pyrochlore Tm2Mn2O7
functional: HSE06
remark: 4f levels left out
calculated Eg^dir: 2.74 eV

LiAl(SeO4)2 (#12)
functional: HSE06
calculated Eg^dir: 5.32 eV

ZnSb2 (#96)
functional: HSE06
calculated Eg^dir: 1.42 eV
calculated band gap with SOC: 1.23 eV
calculated min. direct gap (incl. SOC): 1.30 eV

VSbF10 (#2)
functional: HSE06
calculated Eg^dir: 4.59 eV
calculated band gap with SOC: 4.59 eV
calculated min. direct gap (incl. SOC): 4.59 eV

Ba2Ge2Te5 (#33)
functional: HSE06
calculated Eg^dir: 1.43 eV
calculated band gap with SOC: 1.30 eV
calculated min. direct gap (incl. SOC): 1.37 eV

AuS2Cl2 (P-1)
functional: HSE06
calculated Eg^dir: 1.55 eV
calculated band gap with SOC: 1.50 eV
calculated min. direct gap (incl. SOC): 1.57 eV

CrBr3 (#148)
functional: HSE06
calculated Eg^dir: 3.23 eV
experiment: optical gap 1.68 eV (4.2 K, optical absorption)

CeCrSbO6 (#163)
functional: HSE06
calculated Eg^dir: 2.60 eV
calculated band gap with SOC: 2.42 eV